First-principles data

Task: estimate the r2SCAN with HSE06 band edges result for Fe on Ga's site in SrGaAlS4 [P4/nbm] (in the growth that favours it most).
Answer: midgap formation energy 0.30 eV

Q: What does r2SCAN+rVV10 give for Bi3Zn2Ba2 [Cmcm]?
A: The Ba 5d contribution to N(EF) in states per eV per Ba atom is 0.18, the Zn 3d contribution to N(EF) in states per eV per Zn atom is 0.004, the Bi 6s contribution to N(EF) in states per eV per Bi atom is 0.019 and the Bi 6p contribution to N(EF) in states per eV per Bi atom is 0.28.

Q: What does DFT (r2SCAN) give for Sr2S2O7 [Cm]?
A: The elastic constant C44 is 38.4 GPa, the elastic constant C55 is 29.7 GPa, the elastic constant C66 is 7.6 GPa, the elastic constant C15 is 3.8 GPa, the elastic constant C25 is 14.1 GPa and the elastic constant C35 is 8.4 GPa.

Task: estimate the DFT (r2SCAN) result for La2CoInSn [P4/mmm].
Answer: ratio of absorption cross-section to particle volume for a small sphere suspended in water at wavelengths of 400 to 700 nm 14 μm²/μm³ and ratio of absorption cross-section to particle volume for a small sphere suspended in water at wavelengths of 700 to 1350 nm 5.0 μm²/μm³

Q: What does r2SCAN+U+rVV10 give for Cu2YBr6 [C2/c]?
A: The Y 4d orbital occupancy per atom is 1.7, the Cu 3d orbital occupancy per atom is 9.7, the occupied Cu 3d band center relative to the valence band maximum is -2.51 eV, the Br 4p orbital occupancy per atom is 5.4 and the occupied Br 4p band center relative to the valence band maximum is -2.15 eV.

Task: estimate the DFT (r2SCAN) result for Mo2SiP [P21/c] (2 + 2 superlattice) (remark: doubtful: the average over energy may be far from the value at the Fermi level itself, and can even change the other way).
Answer: mean density of states in a window of roughly ±0.4 eV centred on EF 0.498 states/eV per atom

Q: What does DFT (r2SCAN) give for corundum-type Ti2O3 [R-3c]?
A: The average volume per atom is 10.3 Å³ per atom.
When Ti2O3 (R-3c) is measured, the volume is 10.53 Å³/atom (diffraction).

Task: estimate the r2SCAN+U result for CoCeK2O4 [I-4].
Answer: average volume per atom 17.3 Å³ per atom

Task: estimate the DFT (r2SCAN) result for CsCO2N6 [P2_1/c].
Answer: elastic constant C44 3.8 GPa, elastic constant C55 3.3 GPa, elastic constant C66 9.4 GPa, elastic constant C15 1.9 GPa, elastic constant C25 1.4 GPa and elastic constant C35 -1.8 GPa

Task: estimate the r2SCAN+rVV10 result for α-Mg2SiO4.
Answer: modulus of elasticity in shear 86 GPa and Young's modulus (Y) 212 GPa
As measured, Mg2SiO4 (Pnma) has a shear modulus of 81.1 GPa (α, olivine, ultrasonic) and a Young's modulus of 201 GPa (orthorhombic, polycrystal, 293 K).

Q: What does DFT (r2SCAN) give for Sn3Pt4La2Sb [P-4m2]?
A: The R at λ = 450 nm is 39 %, the R at λ = 550 nm is 50 %, the R at λ = 633 nm is 55 % and the R at λ = 650 nm is 55 %.

Task: estimate the r2SCAN+rVV10 result for the Te(10-10) [P3_121]/As2S3(010) [P2_1/c] interface.
Answer: ideal work of separation (W_sep) 0.355 J/m2, minimum distance across the interface d_min 3.37 angstrom and interfacial dipole energy -0.107 eV